compound; space group; case; method; result; measured
MnCo3; P4/mmm, tetragonal; -; r2SCAN; "shortest Co–Co distance 2.42 angstrom; distance between the nearest manganese and cobalt atoms 2.52 angstrom"; -
KRhAs2O7; P-1, triclinic; -; r2SCAN; "formation energy relative to the convex hull 0.0 meV per atom; cohesive energy E_c 4.28 eV/atom; calculated density 4.35 g/cc"; -
Mg2HgTe3; Cc; -; LDA; electron effective mass 0.11 m₀; -
Sc2Cu3; Fdd2, orthorhombic; -; r2SCAN; "σ_abs/V for a small spherical nanoparticle in water at λ = 400–700 nm 25 μm²/μm³; σ_abs/V for a small spherical nanoparticle in water at λ = 700–1350 nm 4.2 μm²/μm³"; -
HfTe2; R-3m, rhombohedral; two-dimensional crystal, 2 layers; r2SCAN+D3(BJ); work function 4.81 eV; -
Ag2F5; P-1, triclinic; (1-10) surface, F termination above F and Ag2F2, from the bulk band edges; HSE06; conduction band minimum below the vacuum level 7.27 eV; -
hexagonal ZnSe; -; +1% uniaxial strain along [11-20]; r2SCAN; "softest optical mode frequency at q = 0 (negative if unstable) 54.51 1/cm; average electronic part of the relative permittivity 6.302; directionally averaged long-wavelength refractive index 2.510"; "unstrained ZnSe (F-43m): electronic permittivity 5.9; unstrained ZnSe (phase not stated): refractive index 2.39 (single crystal, at 10600 nm, cubic)"
Ni6Zn2CN; P4/mmm, tetragonal; -; r2SCAN; "rigidity modulus 68.7 GPa; Young's modulus 186 GPa; Poisson coefficient 0.36; calculated density 8.15 g/cc; bulk modulus of elasticity 215 GPa; universal anisotropy index A^U 1.4"; -
SbAs3Te6; P21/m, monoclinic; (10-2) surface, Te termination above SbTe, from the bulk band edges; r2SCAN+rVV10; VBM depth below vacuum 4.75 eV; -
Sr2CuN2; I4/mmm, tetragonal; -; PBEsol+SOC; DOS within ~0.2 eV of E_F 0.750 states/eV per atom; -
La4FeGa3O12; P-1, triclinic; at 600 K; r2SCAN+U; "κ_lat 2.5 W m-1 K-1; lattice thermal conductivity κ_pure of isotopically pure material 2.5 W m-1 K-1; lattice contribution to the thermal conductivity with 100 nm grains 2.2 W m-1 K-1; phononic thermal diffusivity 0.78 mm²/s; volumetric heat capacity at constant volume 3.27 MJ/(m³ K); heat-capacity-weighted anharmonic linewidth-to-frequency ratio in percent 7.0"; -
ScUS3; Cmcm, orthorhombic; at 600 K; r2SCAN; "cubic anharmonic force as a percentage of the harmonic force at classical thermal displacements 23; percentage contribution of four-phonon processes to the scattering of heat-carrying phonons 15; coherences' conductivity κ_C as a percentage of total lattice thermal conductivity 9"; -